Computed values

| compound | symmetry | system | method | result | lab value |
|---|---|---|---|---|---|
| Ca6SSe5 | C2/m | - | PET-OMat-S+D3(BJ) (machine-learned potential) | incompressibility 56 GPa | - |
| BiAsO4 | I4_1/amd | - | r2SCAN | Vzz(Bi) -13.7 ×10²¹ V/m²; EFG asymmetry parameter η at the Bi site 0.00; unsigned quadrupole coupling constant (QCC) of Bi 140 MHz; highest Bi NQR frequency 23.3 MHz; Vzz(As) -4.03 ×10²¹ V/m²; EFG asymmetry parameter η at the As site 0.00 | - |
| TbOF | P4/nmm | - | HSE06 | density of states N(E) averaged over approximately EF ± 0.2 eV 0.733 states/eV per atom; spin polarization near the Fermi level -100 %; largest atomic spin magnetic moment 5.925 Bohr magnetons | - |
| Hf2ZrGa3 | Cmmm | +2.25% biaxial strain in the (001) plane | PBEsol | cell volume per atom 18.3 Å³ per atom | - |
| semi-Heusler MnCuSb | - | - | r2SCAN | one-dimensional rms displacement of Mn atoms at 0 K 0.051 angstrom; one-dimensional rms displacement of Cu atoms at 0 K 0.045 angstrom; one-dimensional rms displacement of Sb atoms at 0 K 0.036 angstrom | - |
| ScNi2Zn | P4/mmm | (110) surface, 11.0 Å film | TM | density of states N(E) averaged over approximately EF ± 0.2 eV 0.478 states/eV per atom | - |
| MnGe(BO3)2 | R-3 | - | r2SCAN+U | cell volume per atom 9.2 Å³ per atom | - |
| LaCoSb2 | I4/mmm | - | r2SCAN | unsigned quadrupole coupling constant (QCC) of Co 23.0 MHz; highest Co NQR frequency 4.58 MHz | - |
| Na3Zn2AuO6 | C2/m | - | r2SCAN | cell volume per atom 11.0 Å³ per atom | - |
| Mg2SnS4 | Pnma | - | r2SCAN | high-frequency relative permittivity 5.08; ionic part of the relative permittivity 5.13; real part of the refractive index 2.25; birefringence 0.195; normal-incidence reflectivity from ε∞ 0.149; electronic dipole polarizability 21.1 Å³ per formula unit | - |
| BaRhBi3 | I4mm | - | r2SCAN+rVV10 | shear modulus G 15.2 GPa; elastic modulus (E) 42.1 GPa; lateral contraction ratio ν 0.39; mass density 9.72 g/cc; bulk modulus B 61.9 GPa; AU 0.63 | - |
| V2NiRu7Si6 | Fmm2 | -2.25% biaxial strain parallel to (001) | r2SCAN | cell volume per atom 12.2 Å³ per atom | - |
| MgSiO3 | R32 | under 2 GPa pressure | r2SCAN | lowest optical phonon frequency at Γ (imaginary shown as negative) 239.5 cm⁻¹; direction-averaged lattice contribution to the thermal conductivity at 300 K 20.44 W/m-K; κL (⊥ c, 300 K) 18.40 W/m-K; lattice thermal conductivity κL along c at 300 K 24.51 W/m-K; directionally averaged lattice thermal conductivity at 300 K without isotope scattering 20.70 W/m-K | MgSiO3 (enstatite, Pbca) at ambient pressure: thermal conductivity = 4.34 W/(m K) (293 K), thermal conductivity = 4.47 W/(m K) (293 K) |
| gamma-InSe | - | - | r2SCAN+rVV10 | second-order elastic constant C11 71.6 GPa; second-order elastic constant C12 23.8 GPa; second-order elastic constant C13 12.8 GPa; second-order elastic constant C33 32.7 GPa; second-order elastic constant C44 9.8 GPa; second-order elastic constant C14 3.0 GPa | C33 = 36 GPa |
| Pd4Zn2GaSn | P4/mmm | - | r2SCAN | incompressibility 152 GPa | - |
| NbGe6 | Cmcm | - | r2SCAN | mass density 6.22 g/cc; energy relative to the most stable decomposition products 196 meV per atom; cohesive energy 4.19 eV atom⁻¹; total DOS at the Fermi energy 0.35 per eV per atom | - |